formula & symmetry & case & functional & remark & result & lab value \\
\hline
K3Mn2O8 & R-3m, no. 166 & - & DFT-r2SCAN & the magnetic order is undecided & largest local moment 0.42 μB; magnetic polarization J 0.06 T; absolute spin polarisation at the Fermi level 100 %; FM stabilisation energy against the most favourable competing order 4 meV per magnetic atom & - \\
ThPdSn & P-62m, no. 189 & - & DFT-r2SCAN & - & calculated density 10.33 g/cm³; atomization energy per atom 5.15 eV atom⁻¹; Fermi-level density of states 0.146 per eV per atom & - \\
YScAlN3 & P3m1, no. 156 & - & PET-MAD-S 1.6 (machine-learned potential) & - & Hill shear modulus 120.9 GPa; modulus of elasticity (Hill average) 298.9 GPa; elastic stiffness constant C11 355.3 GPa; elastic stiffness constant C12 124.3 GPa; elastic stiffness constant C13 79.07 GPa; elastic stiffness constant C33 422.2 GPa & - \\
BaCa(O2)2 & C2/m, no. 12 & - & r2SCAN+rVV10 & - & calculated bandgap 2.91 eV & - \\
LiBeAs & P4/nmm, no. 129 & using the LiBeP cell parameters & DFT-PBEsol & - & avg. NN distance r_NN 2.361 Å; average distance from the As site to its 4 nearest neighbors 2.276 Å & - \\
CsCl-type RuSi & Pm-3m & - & DFT-PBE & - & unscreened plasma energy averaged over polarisation directions 5.725 eV; bulk resistivity × MFP, directional mean 17.20 10⁻¹⁶ Ω m² & - \\
wurtzite SiC & - & ε_[0001] = -2.4%, uniaxial & DFT-PBEsol & without LO-TO splitting & highest Γ-point phonon frequency 863 cm-1 & unstrained SiC (3-layer polytype, F-43m): highest zone-centre phonon = 795 cm⁻¹ (Raman) \\
C dopant in AlN & - & - & VASP (PBE+U) & - & energy of the defect level above the VB edge 1.645 eV; log₁₀ of the hole capture constant c_p -10.1 cm³/s; photoluminescence (PL) transition energy 3.39 eV; radiative electron capture rate constant 0.358 10⁻¹³ cm³/s & - \\
face-centered cubic Rh & - & P = 15 GPa & DFT-r2SCAN & - & atomic volume 13.1 Å^3/atom & Rh (Fm-3m) at ambient pressure: volume = 13.75 Å³/atom (diffraction) \\
InSn7 & P-43m, no. 215 & - & DFT-r2SCAN & - & atomic volume 35.3 Å^3/atom & - \\
AlB2-type NbB2 & P6/mmm, no. 191 & - & DFT-r2SCAN & - & resistivity–mean free path product in the basal plane 6.032 10⁻¹⁶ Ω m²; ρλ along the c-axis 6.009 10⁻¹⁶ Ω m² & - \\
TiN & Fm-3m & on the lattice of TiC & DFT-PBEsol & - & ρ(300 K) 20.3 μΩ-cm & unstrained TiN (Fm-3m): resistivity = 25 μΩ cm (bulk) \\
rock-salt PbTe & - & P = 1 GPa & DFT-PBEsol & - & bulk modulus K 50 GPa & PbTe (Fm-3m) at ambient pressure: bulk modulus = 39.8 GPa \\
chalcopyrite NaPN2 & - & (001) biaxial strain, ε = +4.5% & PET-OMAD-S (machine-learned potential) & - & directionally averaged lattice thermal conductivity κ_L at 300 K 14.42 W/m-K; lattice thermal conductivity perpendicular to the c axis at 300 K 16.42 W/m-K; c-axis κ_lat at 300 K 10.41 W/m-K; mean κ_lat of the monoisotopic crystal at T = 300 K 14.43 W/m-K & - \\
rock-salt KBr & Fm-3m & at 6 GPa & PET-OMAD-S (machine-learned potential) & without LO-TO splitting & highest Γ-point phonon frequency 178 cm-1 & KBr (Fm-3m): highest zone-centre phonon = 115 cm⁻¹ (film, far-infrared transmission) \\
CsBaRh4Ge4 & P4/mmm, no. 123 & - & DFT-r2SCAN & - & ΔE_f -0.66 eV atom⁻¹ & - \\
cubic K2SiH6 & Fm-3m, no. 225 & - & DFT-r2SCAN & - & calculated density 1.60 g/cm³; formation energy with respect to competing phases -84 meV atom⁻¹; atomization energy per atom 2.52 eV atom⁻¹ & - \\
(10-12)-oriented ScMgIn surface & P3m1, no. 156 & - & DFT-r2SCAN & - & surface energy per unit area 0.95 J m⁻² & - \\
CsIrF6 & I-4m2, no. 119 & - & DFT-r2SCAN & the magnetic order is undecided & largest local moment 0.89 μB; magnetic polarization J 0.00 T; FM stabilisation energy against the most favourable competing order -1 meV per magnetic atom & - \\
Cd4BeTe5 & Imm2, no. 44 & hydrogen interstitial (H_i) & r2SCAN, against HSE06's band edges & - & E_C − E_D 0.90 eV; acceptor level of interstitial hydrogen above the valence-band maximum 0.87 eV; depth of the defect's deepest level from the nearer band edge 0.87 eV & - \\
LaAg3(PO4)3 & Fm-3c & - & DFT-r2SCAN & - & largest local moment 0.41 μB; magnetic polarization J 0.00 T; FM stabilisation energy against the most favourable competing order -66 meV per magnetic atom & - \\
V6GaSb & Pm-3, no. 200 & - & DFT-r2SCAN & the magnetic order is undecided & largest local moment 0.17 μB; magnetic polarization J 0.14 T; absolute spin polarisation at the Fermi level 47 %; FM stabilisation energy against the most favourable competing order 0.0 meV per magnetic atom & - \\
Sn2GeSe3 & P-3m1, no. 164 & - & DFT (LDA) & - & calculated bandgap 0.00 eV & - \\
CaPd2As2 & I4/mmm, no. 139 & - & DFT-PBEsol & without LO-TO splitting & highest Γ-point phonon frequency 251 cm-1 & - \\